Computed values

HfTiVSe6 (space group Cm), 2D sheet, 1 layer / rVV10 / cleavage energy Ecl: 0.4 J/m²
β-SnS (space group Cmcm), +2% biaxial strain in the (010) plane / PBEsol / cell volume per atom: 24 Å³ per atom [measured: unstrained SnS (Pnma): volume = 24.31 Å³/atom (diffraction)]
ordered Mg0.75Zn0.25O (space group Cmmm), substitutional Li impurity at the Mg site, site 2a at 0 0 0 / r2SCAN with HSE06 band edges (remark: further charges may be stable) / acceptor ionization energy (0/-1): 1.19 eV / Ec − ε(0/-1): 4.10 eV
CoPt(001) on top of Mg3NF3(100) / r2SCAN+rVV10 / shortest nearest-neighbor distance across the interface: 2.25 Å / interface dipole (ID): 1.60 eV
AgHg2GaTe4 (space group I-42m) / r2SCAN+rVV10 shifted to the HSE06 gap / zero-frequency electronic refractive index: 3.33 / clamped-ion dielectric permittivity ε(∞): 11.1 / index of refraction at 589 nm: 3.96 / optical anisotropy Δn in the long-wavelength limit: 0.021 / birefringence (λ = 589 nm): 0.033 / absorption threshold for vertical transitions at α = 1 μm⁻¹: 0.67 eV
Ag2HgSiTe2Se2 (space group C2) / r2SCAN+rVV10 shifted to the HSE06 gap / refractive index at 40° from [001] at a wavelength of 589 nm: 3.22 / refractive index along the b axis at 589 nm: 3.32 / refractive index at 589 nm in a direction 15° from the a axis: 3.59
Na5Co2S4Br (space group I4mm) / r²SCAN / mean Bader effective charge QB of Na: 0.86 e / mean Bader effective charge QB of Co: 0.85 e / mean Bader effective charge QB of S: -1.28 e / mean Bader effective charge QB of Br: -0.89 e
CdZnTe2(100) [zincblende (110)]/AgInTe2(110) interface / r2SCAN+rVV10 with HSE06 band edges (remark: not checked against measurements) / hole barrier from CdZnTe2 into AgInTe2: -0.18 eV / electron barrier from AgInTe2 into CdZnTe2: 0.56 eV